Computed values

According to r2SCAN meta-GGA, Ba2Pt2Ga3Sn in Cm has an average volume per atom of 25 A^3/atom. At the r2SCAN meta-GGA level, HfO2 in C2/m shows an average volume per atom of 14 A^3/atom. Experimentally, HfO2 (P21/c) has a volume of 11.53 Å³/atom (diffraction). At the HSE06 hybrid DFT level, TiScN in P-6m2 shows an average volume per atom of 14 A^3/atom. According to r2SCAN meta-GGA, Nb3InO9 in Pmc2_1 has an average volume per atom of 13 A^3/atom. According to r2SCAN meta-GGA, Au3Ag3In2Sb2 in P2_1/m (2 + 2 superlattice) has an average volume per atom of 21 A^3/atom. According to r2SCAN meta-GGA, AuLa4 in I4/m has an average volume per atom of 34 A^3/atom. According to rev-vdW-DF2, Ta2NbReSe8 in Pmm2 has an average volume per atom of 21 A^3/atom. According to r2SCAN+U, MoYCa2O6 in P2_1/c has an average volume per atom of 13 A^3/atom. At the HSE06+D3 level, C7H9NO2S in P1 (at 1 GPa) shows an average volume per atom of 9 A^3/atom. Experiment gives C7H9NO2S (P1) at ambient pressure a volume of 10.14 Å³/atom (295 K, diffraction). According to r2SCAN+SOC, Zn2HfY in P4/mmm has an average volume per atom of 20 A^3/atom. According to DFT-LDA, TiBaAs2O8 in P-3 has an average volume per atom of 14 A^3/atom. According to N12, CuYOSe in P4/nmm (at 5 GPa) has an average volume per atom of 15 A^3/atom. According to r2SCAN meta-GGA, B2 HgMg has an average volume per atom of 21 A^3/atom. Experiment gives it a volume of 20.35 Å³/atom (diffraction). At the r2SCAN meta-GGA level, wollastonite (CaSiO3) in P-1 shows an average volume per atom of 13 A^3/atom. In experiments on CaSiO3 (P-1), the volume is 12.56 Å³/atom (diffraction). According to r2SCAN meta-GGA, Nd2C3N6 in C2/m has an average volume per atom of 14 A^3/atom. At the rVV10 level, Sn3S3Se2Te in R3 shows an average volume per atom of 26 A^3/atom. According to r2SCAN meta-GGA, BaAg2GeS4 in I222 has an average volume per atom of 24 A^3/atom. In experiments on BaAg2GeS4 (I-42m), the volume is 23.36 Å³/atom (diffraction). According to r2SCAN meta-GGA, WHgO4 in C2/c has an average volume per atom of 14 A^3/atom. In experiments on it, the volume is 13.47 Å³/atom (295 K, diffraction). At the r2SCAN+rVV10 level, PrCe2K3S6 in C2/m shows an average volume per atom of 28 A^3/atom. According to rev-vdW-DF2, W4Se5Te3 in Cm (+3.6% uniaxial strain along [010]) has an average volume per atom of 23 A^3/atom. According to r2SCAN meta-GGA, SmAsSe in P4/nmm has an average volume per atom of 23 A^3/atom. At the PET-OMat-S (machine-learned potential) level, Zn2Ni2SrBaSi2Ge2 in P2 (2 + 2 superlattice) shows an average volume per atom of 19 A^3/atom. According to HSE06 hybrid DFT, α-Zn3P2O8 has an average volume per atom of 13 A^3/atom. Experimentally, Zn3P2O8 (C2/c) has a volume of 12.80 Å³/atom (diffraction). According to PET-MAD-S 1.6 (machine-learned potential), CuGa2AsSe2 in I-4m2 has an average volume per atom of 22 A^3/atom. According to r2SCAN meta-GGA, Ti6Au3N4 in P-31m has an average volume per atom of 13 A^3/atom. According to r2SCAN+rVV10, C19H11NO2RuS in P-1 has an average volume per atom of 11 A^3/atom. At the DFT (PBEsol) level, Cd2CaCs2Te4 in C2/m shows an average volume per atom of 37 A^3/atom. At the HSE06 hybrid DFT level, SnPbO3 in Fd-3m (at 4 GPa) shows an average volume per atom of 14 A^3/atom. In the lab, SnPbO3 (Fd-3m) at ambient pressure shows a volume of 15.39 Å³/atom (diffraction). According to r2SCAN meta-GGA, In2PtBa in Cmcm has an average volume per atom of 27 A^3/atom. According to DFT (PBEsol), WZnO4 in C2 has an average volume per atom of 11 A^3/atom. In the lab, WZnO4 (P2/c) shows a volume of 11.07 Å³/atom (293 K, diffraction). According to PET-OMat-S+D3(BJ) (machine-learned potential), MoCu2O4 in C2/c has an average volume per atom of 14 A^3/atom. At the r2SCAN+U level, VAgP2O7 in P2_1/c shows an average volume per atom of 12 A^3/atom.